Q: What does r2SCAN give for trirutile magnesium tantalate?
A: The average linear thermal expansion coefficient at 300 K is 6.9 ppm/°C, the mean coefficient of linear thermal expansion from 300 to 1000 K is 8.2 ppm/°C, the mean linear CTE at 300 K (full QHA) is 7.4 ppm/°C, the thermodynamic Gruneisen parameter (300 K) is 1.45, the thermal pressure coefficient at 300 K is 3.9 MPa/K and the zero-point lattice expansion ΔV/V is 0.65 % of volume.

Task: estimate the r2SCAN result for the Ti-Sn compound Ti₃Sn [Cmcm].
Answer: average linear thermal expansion coefficient at 300 K 10.0 ppm/°C, mean linear CTE at 300 K (full QHA) 10.5 ppm/°C, electronic contribution to the thermal expansion coefficient 0.1 ppm/°C, thermodynamic Gruneisen parameter (300 K) 1.48, thermal pressure coefficient at 300 K 3.2 MPa/K and zero-point lattice expansion ΔV/V 0.42 % of volume

Task: estimate the r2SCAN result for Ag₃O (silver oxide) [P-31m].
Answer: average linear thermal expansion coefficient at 300 K 16.1 ppm/°C, mean linear CTE at 300 K (full QHA) 18.0 ppm/°C, thermodynamic Gruneisen parameter (300 K) 2.04, thermal pressure coefficient at 300 K 5.2 MPa/K, zero-point lattice expansion ΔV/V 0.60 % of volume and equilibrium volume at 300 K 15.50 Å³/atom
Experimentally, it has a volume of 15.16 Å³/atom (diffraction).

Task: estimate the r2SCAN result for CuBe₂GaSe₄ (copper beryllium gallium selenide) [I-42m].
Answer: average linear thermal expansion coefficient at 300 K 8.7 ppm/°C, mean coefficient of linear thermal expansion from 300 to 1000 K 9.9 ppm/°C, mean linear CTE at 300 K (full QHA) 9.0 ppm/°C, thermodynamic Gruneisen parameter (300 K) 1.03, thermal pressure coefficient at 300 K 1.9 MPa/K and zero-point lattice expansion ΔV/V 0.67 % of volume